We ran r²SCAN+U on YMnCrO5 (space group P21/c) and found that its V/N is 11.0 Å3/atom.
When V4ZnC2As (space group P-6m2) (+0.75% uniaxial strain along [11-20]) is calculated with PET-MAD-S 1.6 (machine-learned potential), the V/N is 11.8 Å3/atom.
We ran DFT-HSE06 on La4InSbSe2 (space group P2/m) and found that its V/N is 31.7 Å3/atom.
We ran DFT-r2SCAN on ThRu3C (space group Pm-3m) and found that its V/N is 14.9 Å3/atom.
We ran DFT-r2SCAN on Pt4Cu3Sn (space group I4/mmm) and found that its V/N is 14.4 Å3/atom.
When CdAt2 (space group P63mc) is calculated with rev-vdW-DF2, the V/N is 38.9 Å3/atom.
We ran DFT-r2SCAN on AgAuF (space group P3m1) and found that its V/N is 14.9 Å3/atom.
When PdPtGe (space group P63mc) is calculated with HISS, the V/N is 15.6 Å3/atom.
We ran DFT-r2SCAN on AuSn (space group Fddd) and found that its V/N is 22.4 Å3/atom. In experiments on AuSn (P63/mmc), the volume is 22.35 Å³/atom (diffraction).
When KNaHfTe3 (space group C2/m) is calculated with r²SCAN+rVV10, the V/N is 31.8 Å3/atom.
We ran r²SCAN+U on KFeCl3 (space group Pnma) and found that its V/N is 23.9 Å3/atom. In experiments on it, the volume is 23.70 Å³/atom (diffraction).
We ran DFT-HSE06 on RuGa2 (space group Fddd) and found that its V/N is 14.0 Å3/atom.
When ordered Sr0.2Ba0.8O (space group C2/m) is calculated with rigid-ion Morse (force field), the V/N is 20.0 Å3/atom.
We ran r²SCAN-L on Mo2S3 (space group P21/m) and found that its V/N is 16.8 Å3/atom. When it is measured, the volume is 16.48 Å³/atom (diffraction).
When Hf6Ge (space group I4/mcm) is calculated with DFT-r2SCAN, the V/N is 21.4 Å3/atom.
We ran DFT-r2SCAN on LaRuCoSi2 (space group I-4m2) and found that its V/N is 17.0 Å3/atom.
When La2Rh3Ag (space group R-3m) is calculated with DFT-HSE06, the V/N is 19.4 Å3/atom.
When MgNbIr2 (space group I4/mmm) is calculated with DFT-r2SCAN, the V/N is 15.4 Å3/atom.
When HfCu4ZnAl2 (space group R-3m) is calculated with DFT-r2SCAN, the V/N is 13.9 Å3/atom.
We ran DFT-PBEsol on TaWMo3 (space group Cm) (-3.6% biaxial strain in the (001) plane) and found that its V/N is 15.3 Å3/atom.
We ran rVV10 on NiS2 (space group P63mc) and found that its V/N is 16.8 Å3/atom. When NiS2 (Pa-3) is measured, the volume is 15.24 Å³/atom (135 K, diffraction).
We ran DFT-r2SCAN on Y2Sc2BiP (space group I4mm) and found that its V/N is 24.0 Å3/atom.
We ran r²SCAN+U on Pb4Bi3Fe2Cr3O16 (space group Cm) and found that its V/N is 15.0 Å3/atom.
When C7H9CuNO7P2 (space group P-1) is calculated with r²SCAN+rVV10, the V/N is 9.0 Å3/atom.